## cubic TiCoRuAl in F-43m, no. 216
r2SCAN, quasi-harmonic to first order, at constant pressure, with the electrons' part, if any results
C_P (r²SCAN, T = 300 K): 88.8 J/(mol K)

## hexagonal Y₃Mg₇Ru in P6₃/mmc, no. 194
r²SCAN results
constant-volume heat capacity at 50 K: 80 J/(mol K)
constant-volume heat capacity at 100 K: 180 J/(mol K)
constant-volume heat capacity at 200 K: 243 J/(mol K)
constant-volume heat capacity at 298 K: 260 J/(mol K)
constant-volume heat capacity at 600 K: 271 J/(mol K)
constant-volume heat capacity at 1000 K: 273 J/(mol K)

## orthorhombic Sr₂NiPdAl₄ in Amm2, no. 38
r²SCAN results
formation energy relative to the convex hull: 10 meV atom⁻¹
atomisation energy per atom: 3.90 eV per atom
electronic density of states at the Fermi level N(E_F): 0.42 per eV per atom
γ_band: 8.00 mJ/(mol K²)
density: 4.29 g/cm^3

## monoclinic CaSnI₄ in C2/m, no. 12
r2SCAN+rVV10 results
phonon contribution to the entropy (T = 50 K): 72.6 J/(mol K)
phonon contribution to the entropy (T = 100 K): 151.2 J/(mol K)
phonon contribution to the entropy (T = 200 K): 246.6 J/(mol K)
phonon contribution to the entropy (T = 298 K): 304.2 J/(mol K)
phonon contribution to the entropy (T = 600 K): 408.0 J/(mol K)
phonon contribution to the entropy (T = 1000 K): 484.2 J/(mol K)

## tetragonal Cr₂CoRh₉ in P4/mmm, no. 123
r²SCAN results
formation energy relative to the convex hull: 13 meV atom⁻¹
atomisation energy per atom: 5.15 eV per atom
electronic density of states at the Fermi level N(E_F): 0.88 per eV per atom
γ_band: 25.0 mJ/(mol K²)
density: 11.19 g/cm^3

## TlLaO3 in R-3
a learned potential, harmonic, at constant volume, without any electrons' part, on a structure that the potential relaxed and DFT didn't results
harmonic heat capacity at 298 K by a learned potential: 107.0 J/(mol K)

## tetragonal UCo₂P₂ in P4/nmm, no. 129
r²SCAN results
formation energy relative to the convex hull: 0.0 meV atom⁻¹
atomisation energy per atom: 5.23 eV per atom
electronic density of states at the Fermi level N(E_F): 0.43 per eV per atom
γ_band: 5.00 mJ/(mol K²)
density: 9.97 g/cm^3
heat of formation with spin-orbit effects included: -0.900 eV per atom

## amorphous Nb₀.₆₂Ti₀.₂W₀.₁₁Si₀.₀₇O₂.₄₂
r2SCAN+rVV10 results
remark: a learned potential made the glass; the cells have voids
S_vib at T = 300 K: 2.30 k_B per atom
zero-point energy: 74.8 meV atom⁻¹

## cubic Y₄Ir₇Sn₆ in Im-3m, no. 229
r²SCAN results
formation energy relative to the convex hull: 0.0 meV atom⁻¹
atomisation energy per atom: 5.82 eV per atom
electronic density of states at the Fermi level N(E_F): 0.33 per eV per atom
γ_band: 13.3 mJ/(mol K²)
density: 12.05 g/cm^3
heat of formation with spin-orbit effects included: -0.748 eV per atom

## orthorhombic MgIrIn in Fddd, no. 70
r²SCAN results
formation energy relative to the convex hull: 57 meV atom⁻¹
atomisation energy per atom: 4.10 eV per atom
electronic density of states at the Fermi level N(E_F): 0.37 per eV per atom
γ_band: 2.64 mJ/(mol K²)
density: 9.45 g/cm^3
heat of formation with spin-orbit effects included: -0.346 eV per atom

## monoclinic KYbSiS₄ in P2₁, no. 4
r²SCAN results
constant-volume heat capacity at 50 K: 50.4 J/(mol K)
constant-volume heat capacity at 100 K: 98.0 J/(mol K)
constant-volume heat capacity at 200 K: 139.3 J/(mol K)
constant-volume heat capacity at 298 K: 155.4 J/(mol K)
constant-volume heat capacity at 600 K: 168.7 J/(mol K)
constant-volume heat capacity at 1000 K: 172.2 J/(mol K)

## orthorhombic Ir₂RhZn in Pmm2, no. 25
PBEsol+DMFT results
electronic specific heat coefficient: 8.608 mJ/(mol K²)

## tetragonal hafnium germanate (HfGeO₄) in I4₁/a, no. 88
r2SCAN, quasi-harmonic to first order, at constant pressure, with the electrons' part, if any results
C_P (r²SCAN, T = 300 K): 108.0 J/(mol K)

## tetragonal CoGa₂ in P4/mmm, no. 123
PBEsol+DMFT results
electronic specific heat coefficient: 4.713 mJ/(mol K²)

## tetragonal TiTaV₂Ge₂ in P4mm, no. 99
PBEsol+DMFT results
electronic specific heat coefficient: 7.956 mJ/(mol K²)

## tetragonal Mg₂TiAu₃(101) in P4/mmm, no. 123, 9.1 Å thin film
PBEsol+DMFT results
electronic specific heat coefficient: 12.168 mJ/(mol K²)

## cubic RbKLiFeF₆ in F-43m, no. 216
PBEsol, quasi-harmonic to first order, at constant pressure, with the electrons' part, if any results
isobaric heat capacity C_p at 300 K (PBEsol): 242 J/(mol K)

## Ta2CoB2 in P4/mbm
r²SCAN results
formation energy relative to the convex hull: 18 meV atom⁻¹
atomisation energy per atom: 7.31 eV per atom
electronic density of states at the Fermi level N(E_F): 0.31 per eV per atom
γ_band: 3.70 mJ/(mol K²)
density: 13.16 g/cm^3
heat of formation with spin-orbit effects included: -0.706 eV per atom

## monoclinic Cu₈O₇ in Cm, no. 8
r²SCAN results
phonon contribution to the entropy (T = 50 K): 32 J/(mol K)
phonon contribution to the entropy (T = 100 K): 102 J/(mol K)
phonon contribution to the entropy (T = 200 K): 237 J/(mol K)
phonon contribution to the entropy (T = 298 K): 348 J/(mol K)
phonon contribution to the entropy (T = 600 K): 579 J/(mol K)
phonon contribution to the entropy (T = 1000 K): 762 J/(mol K)

## CaPtO3 in Cmcm
r²SCAN results
constant-volume heat capacity at 50 K: 10.5 J/(mol K)
constant-volume heat capacity at 100 K: 34.0 J/(mol K)
constant-volume heat capacity at 200 K: 72.5 J/(mol K)
constant-volume heat capacity at 298 K: 94.0 J/(mol K)
constant-volume heat capacity at 600 K: 115.5 J/(mol K)
constant-volume heat capacity at 1000 K: 121.0 J/(mol K)

## orthorhombic BaPt₂Ga₄ in Immm, no. 71
r²SCAN results
formation energy relative to the convex hull: 15 meV atom⁻¹
atomisation energy per atom: 4.28 eV per atom
electronic density of states at the Fermi level N(E_F): 0.33 per eV per atom
γ_band: 5.53 mJ/(mol K²)
density: 9.94 g/cm^3
heat of formation with spin-orbit effects included: -0.728 eV per atom

## rhombohedral BaSrS₂ in R-3m, no. 166
r2SCAN+rVV10 results
constant-volume heat capacity at 50 K: 33.6 J/(mol K)
constant-volume heat capacity at 100 K: 68.8 J/(mol K)
constant-volume heat capacity at 200 K: 90.0 J/(mol K)
constant-volume heat capacity at 298 K: 95.2 J/(mol K)
constant-volume heat capacity at 600 K: 98.4 J/(mol K)
constant-volume heat capacity at 1000 K: 99.2 J/(mol K)

## tetragonal TlNi₂Se₂ in I4/mmm, no. 139
r²SCAN results
formation energy relative to the convex hull: 39 meV atom⁻¹
atomisation energy per atom: 3.60 eV per atom
electronic density of states at the Fermi level N(E_F): 0.51 per eV per atom
γ_band: 5.95 mJ/(mol K²)
density: 7.88 g/cm^3
heat of formation with spin-orbit effects included: -0.286 eV per atom
observed: Sommerfeld coefficient = 40 mJ/(mol K²) (roughly, from the heat capacity, on a single crystal)

## CuZn2SnSe4 in I-42m
r2SCAN+rVV10 results
formation energy relative to the convex hull: 106 meV atom⁻¹
atomisation energy per atom: 3.22 eV per atom
electronic density of states at the Fermi level N(E_F): 0.37 per eV per atom
γ_band: 7.04 mJ/(mol K²)
density: 5.41 g/cm^3
heat of formation with spin-orbit effects included: -0.496 eV per atom